CuMgGeO$_4$ (Imma, #74) by r2SCAN+U → θ$_{CW}$ 37 K
Bi$_2$CuPdO$_6$ (P2$_1$/c, #14) by r2SCAN+U → θ$_{CW}$ -42 K
Cu$_2$VO$_3$(AsO$_4$) (Cm, #8) by r2SCAN+U → θ$_{CW}$ -23 K
ZrTi2ZnN (P4/mmm) by r²SCAN → θ$_{CW}$ 63 K
CuTiTeO$_6$ (C2/c, #15) by r2SCAN+U → θ$_{CW}$ -14 K
VAt$_2$ (P$\bar{3}$m1, #164) by r2SCAN+rVV10 → θ$_{CW}$ 21 K
Na$_4$Sc$_3$RuO$_8$ (R$\bar{3}$m, #166) by r²SCAN → θ$_{CW}$ -6.0 K
Sc$_2$HfVO$_6$ (R3, #146) by r2SCAN+U → θ$_{CW}$ -28 K
Sc8Zr4In (C2/m) by r²SCAN → θ$_{CW}$ 7.4 K
Ca2GdMoO6 (P21/c) by r2SCAN+U → θ$_{CW}$ 0.49 K
NiSbF (Pmmn, #59) by r²SCAN → θ$_{CW}$ 64 K
BiTiRuO$_6$ (P312, #149) by r²SCAN → θ$_{CW}$ -193 K
ScCoBi (F$\bar{4}$3m, #216) by r²SCAN → θ$_{CW}$ -28 K
delafossite AgFeO2 (R-3m) by r2SCAN+U → θ$_{CW}$ -56 K; vs expt.: Curie-Weiss temperature -139 K (from the magnetic susceptibility, on a polycrystal)
Sr$_2$TiTaO$_6$ (P$\bar{1}$, #2) by r2SCAN+U → θ$_{CW}$ -85 K
Pb3MnBr8 (C222) by r2SCAN+U+rVV10 → θ$_{CW}$ -1.1 K
Cr2CoIr (P4/mmm) by r²SCAN → θ$_{CW}$ -2320 K
ScZrGe (P$\bar{6}$2m, #189) by r²SCAN (remark: With all its spins parallel, the crystal lies 23 meV per spin above this order in r2SCAN, which is far more than in the model. So its spins don't follow the model, and none of these values can be relied on) → θ$_{CW}$ 232 K
MnGa$_2$S$_4$ (manganese thiogallate) (I$\bar{4}$2m, #121) by r²SCAN → θ$_{CW}$ -53 K; vs expt.: MnGa2S4 (alpha, monoclinic, C2/c): Curie-Weiss temperature -50 K
Li$_6$CoBr$_8$ (Fm$\bar{3}$m, #225) by r2SCAN+U → θ$_{CW}$ -12 K
Fe2RhAl4 (P2/m) by r²SCAN → θ$_{CW}$ 536 K
MgNiCo$_3$O$_8$ (R$\bar{3}$m, #166) by r2SCAN+U → θ$_{CW}$ -121 K
CrTa$_2$O$_5$N (Pmn2$_1$, #31) by r2SCAN+U → θ$_{CW}$ -16 K
RbCo2ScBr8 (C2/m) by r2SCAN+U+rVV10 → θ$_{CW}$ -4.1 K
LiVO(PO$_4$)·2H$_2$O (Cmce, #64) by r2SCAN+U → θ$_{CW}$ 1.0 K
Rb2Fe2Br7 (P1) by r2SCAN+U+rVV10 → θ$_{CW}$ -58 K
Cu$_4$PtO$_5$ (P2/m, #10) by r²SCAN → θ$_{CW}$ -143 K
MnH₁₀C₈O₁₂ (P-1) by r2SCAN+U+rVV10 → θ$_{CW}$ -0.75 K
LaMo$_2$O$_6$ (P2$_1$, #4) by r2SCAN+U → θ$_{CW}$ 92 K
Cs$_2$CdMnBr$_6$ (R$\bar{3}$m, #166) by r2SCAN+U+rVV10 → θ$_{CW}$ -20 K
Fe$_2$BP$_3$O$_{12}$ (P6$_3$/m, #176) by r2SCAN+U → θ$_{CW}$ -40 K
Zr$_3$Au$_5$ (P4/mmm, #123) by r²SCAN → θ$_{CW}$ 83 K